DFT results

According to r2SCAN, Ir2Y2Se (space group No. 139) has a formation energy of -1.20 eV per atom. As measured, Ge3Si7 (alloy, Fd-3m) has a highest zone-centre phonon of 499 cm⁻¹ (film, Raman). At the Tersoff (force field) level, Ge3Si7 (space group No. 160) (remark: without LO-TO splitting) shows a highest zone-center phonon frequency of 520 cm⁻¹. At the HSE06 level, TaSr3N3 (space group No. 63) shows a formation energy of -0.97 eV per atom. Measurements on bulk SnBr2 (Pnma) find a band gap of 3.4 eV (powder, 300 K, diffuse reflectance). According to HSE12s, the (10-10) surface of SnBr2 (space group P63/m) (14.3 Å film) has a calculated band gap of 3.26 eV. According to r2SCAN, Ga6Cu6La (space group No. 71) has an interband ε2 (3 eV) of 14 and an interband ε2 (5 eV) of 8.4. According to r2SCAN, Ta2Ca3Na2O9 (space group No. 155) has a mean electron effective mass of 0.88 electron masses. According to HSE06, C12H16CoN6O2S2 (space group No. 2) has a calculated band gap of 3.00 eV. According to r2SCAN, a (0001)-oriented surface of Ga3Zr5 (space group No. 193) (2 Zr termination above Zr3Ga3) has a work function of 3.01 eV.